{"formula": "hexagonal terbium hydroxide", "xc": "DFT-r2SCAN", "strongest infrared line [cm-1]": 146, "strongest infrared line's intensity [km/mol]": 1317, "total infrared intensity [km/mol]": 2975, "highest polar longitudinal frequency [cm-1]": 3804}
{"formula": "Li2O", "sg": "Fm-3m", "case": "+0.8% biaxial strain in the (110) plane", "xc": "DFT-r2SCAN", "lowest optical phonon at the zone centre (negative if imaginary) [cm⁻¹]": 438.5, "mean electronic relative permittivity": 2.738, "long-wavelength refractive index (mean over directions)": 1.655, "experimental value": "unstrained Li2O (Fm-3m): electronic permittivity = 2.68 (infrared reflectivity); unstrained Li2O (cubic, Fm-3m): refractive index = 1.644 (at 589 nm, 298 K)"}
{"formula": "hexagonal ordered NaTa0.5Nb0.5Te2", "sg": "P-6m2", "xc": "r2SCAN+rVV10", "energy of formation [eV per atom]": -0.70}
{"formula": "Sc2Mn12P7", "sg": "P-6", "xc": "DFT-r2SCAN", "mean Bader charge (Sc) [e]": 1.60, "mean Bader charge (Mn) [e]": 0.53, "mean Bader charge (P) [e]": -1.37}
{"formula": "cubic nickel platinum oxide (Ni3PtO)", "sg": "Pm-3m", "xc": "DFT-r2SCAN", "field gradient Vzz (Ni) [×10²¹ V/m²]": 8.18, "field gradient's asymmetry (Ni)": 0.00, "quadrupole coupling size (Ni) [MHz]": 32.0, "highest NQR line (Ni) [MHz]": 16.0, "field gradient Vzz (O) [×10²¹ V/m²]": 0.10, "field gradient's asymmetry (O)": 0.00}
{"formula": "orthorhombic AuS2Cl", "sg": "C2221", "xc": "BEEF-vdW", "lowest optical phonon at the zone centre (negative if imaginary) [cm⁻¹]": 37.58}
{"formula": "InGaSb2 (001) [zincblende (100)]/InPS4 (100) interface", "xc": "r2SCAN+rVV10 with HSE06 band edges", "valence offset (film less substrate) [eV]": 2.01, "conduction offset (film less substrate) [eV]": -1.34}
{"formula": "BaPdSn", "sg": "P21/c", "xc": "DFT-r2SCAN", "energy of formation [eV per atom]": -0.83}
{"formula": "tetragonal yttrium nickel arsenide (YNi2As2)", "sg": "P4/nmm", "xc": "DFT-r2SCAN", "volume [Å³ per atom]": 15.9}
{"formula": "GaAs (110) on top of RuSb2 (010), coincidence cell 2", "xc": "r2SCAN+rVV10", "work of separation [J/m²]": 0.815, "shortest distance across [Å]": 2.53, "interface dipole [eV]": 0.0758}
{"formula": "rhombohedral scandium sulfide (Sc4S)", "sg": "R-3m", "case": "(01-15) face, Sc termination above Sc2S", "xc": "DFT-r2SCAN", "work function [eV]": 3.63}
{"formula": "Y2ScZn6", "sg": "P6/mmm", "xc": "DFT-r2SCAN", "resistivity times mean free path along worst axis [×10⁻¹⁶ Ω m²]": 17.1}